Simulation summary

| formula | space group | expt. | theory | anisotropic Migdal–Eliashberg critical temperature Tc calculated with r²SCAN [K] |
|---|---|---|---|---|
| C14 Laves phase Tc₂Sc | - | superconducting temperature 10.9 K | anisotropic Eliashberg theory in r2SCAN | 19.8 |
| Hf₆MoZn₅ intermetallic | Cmmm | - | anisotropic Eliashberg theory in r2SCAN | 0.0 |
| LiIn₄Se₅ (lithium indium selenide) | I4/m | - | anisotropic Eliashberg theory in r2SCAN | 5.0 |